First-principles data

- orthorhombic TcTi2W4 (space group Amm2, no. 38): DFT-r2SCAN density ρ 14.17 g/cc, energy relative to competing phases 29 meV per atom, atomization energy per atom 6.98 eV/atom, D(EF) 0.57 per eV per atom
- cubic PtSSi (space group P213, no. 198): DFT-HSE06 computed band gap 1.99 eV
- cubic GeMn (space group P213, no. 198): DFT-r2SCAN largest site-resolved magnetic moment 3.19 μ_B, magnetization 0.00 T, unsigned degree of spin polarisation at EF 0.0 %, energy of the lowest non-ferromagnetic order relative to the ferromagnetic state -18.9 meV per magnetic atom; vs observed: ordered moment = 1.81 μB (B20, for Mn, neutron powder diffraction), saturation moment per atom = 1 μB (cubic B20 (FeSi type), ceramic, high-field magnetisation)
- C15 ZrZn2 (space group Fd-3m), -3% uniaxial strain along [001]: DFT-PBE near-Fermi-level density of states (DOS, window half-width ≈ 0.2 eV) 1.206 states/eV per atom
- rhombohedral CsGeI3: DFT-HSE06 computed direct gap Eg^dir 0.96 eV; vs observed: band gap = 1.6 eV
- Mg2Rh (space group I4/mmm): DFT-PBEsol temperature coefficient of the phonon-limited resistivity at 300 K 0.37 % per K
- trigonal As2NiO6 (space group P-31m, no. 162): derived from a Pourbaix diagram (r2SCAN+U, with tabulated energies of ions and oxides) max. ΔG_pbx per Ni atom (pH 0, 1.23 to 1.8 V) 1.14 eV
- hexagonal CuLuSi (space group P-6m2, no. 187): r2SCAN, harmonic frequency of the lowest-lying optic mode at the Brillouin-zone centre (r²SCAN, imaginary taken as negative) 130 cm^-1, largest vibrational wavenumber at the Brillouin-zone centre (r2SCAN, LO shift omitted) 352 cm^-1, r2SCAN frequency of the softest cell-doubling mode (imaginary shown as negative) 37 cm^-1, wavenumber of the largest imaginary mode at the r²SCAN level (written as negative, 0 if absent) 0 cm^-1, ω_max (r2SCAN) 369 cm^-1, ⟨ωph⟩ (r2SCAN) 178 cm^-1
- tetragonal AlHgIn3Mg5 (space group P4mm, no. 99): r2SCAN, from the optical spectrum Drude plasma frequency 8.45 eV
- w-AlN, ε_biax = -0.5% in the (0001) plane: MEAM (force field) volume per atom 10.4 Å³/atom; vs observed: unstrained AlN (P63mc): volume = 10.43 Å³/atom (diffraction)
- rhombohedral CHfNTi (space group R3m, no. 160): DFT-PBEsol near-Fermi-level density of states (DOS, window half-width ≈ 0.2 eV) 0.297 states/eV per atom, mean carrier speed at the Fermi energy 6.707 10⁵ m/s
- Rb2GeF6 (space group P-3m1): DFT-HSE06 computed direct gap Eg^dir 8.70 eV
- monoclinic BiCa2O6Tl (space group P21/c, no. 14): DFT-r2SCAN density ρ 7.12 g/cc, energy relative to competing phases -4 meV per atom, atomization energy per atom 4.45 eV/atom
- monoclinic LaPS3Th (space group P21/m, no. 11): DFT-r2SCAN density ρ 6.11 g/cc, energy relative to competing phases 53 meV per atom, atomization energy per atom 5.74 eV/atom
- LiIO3 (space group P63): r2SCAN+D4 volume per atom 13.1 Å³/atom; vs observed: volume = 13.44 Å³/atom (diffraction)
- Ti3Cu (space group Pm-3n), on the lattice of Ti3Au: DFT-r2SCAN average nearest-neighbor distance 2.620 Å, average nearest-neighbor distance at the 12-coordinate Cu site 2.845 Å
- monoclinic Ge2Lu2O7 (space group C2/m, no. 12): DFT-r2SCAN formation energy -2.81 eV/atom
- cubic CZn2 (space group Fm-3m, no. 225): PBE+D3(BJ) computed band gap 0.00 eV
- half-Heusler ScNiSb (space group F-43m), +1.2% uniaxial strain along [001]: PET-OMat-S+D3(BJ) (machine-learned potential) strain-induced change in total energy 1.556 meV per atom, uniaxial stress σ (positive in tension) 2.262 GPa
- triclinic F15Ni3Zn2 (space group P1, no. 1): r2SCAN+U density ρ 4.43 g/cc, energy relative to competing phases 42 meV per atom
- orthorhombic CaGaPt (space group Pnma, no. 62): r2SCAN, from the optical spectrum Drude plasma frequency 4.37 eV
- tetragonal AlTc3 (space group P4/mmm, no. 123): DFT-r2SCAN volume per atom 14.1 Å³/atom
- orthorhombic B2Ru5SnW2 (space group Cmmm, no. 65): DFT-PBE bulk elastic modulus 253 GPa
- tetragonal AsClFe2 (space group P4mm, no. 99), ultrathin sheet, 2-layer: rev-vdW-DF2 energy of cleavage 0.37 J m⁻²